DFT results

formula  symmetry  case  functional  result  experimental value
aluminum nitride AlN  -  -  DFT-PBE  atomic volume 10.7 A^3/atom  volume = 10.43 Å³/atom (diffraction)
Pb₆S₃SeTe₂  C2/m, monoclinic  +1% biaxial strain in the (100) plane  HSE03  theoretical VBM–CBM gap 0.85 eV  -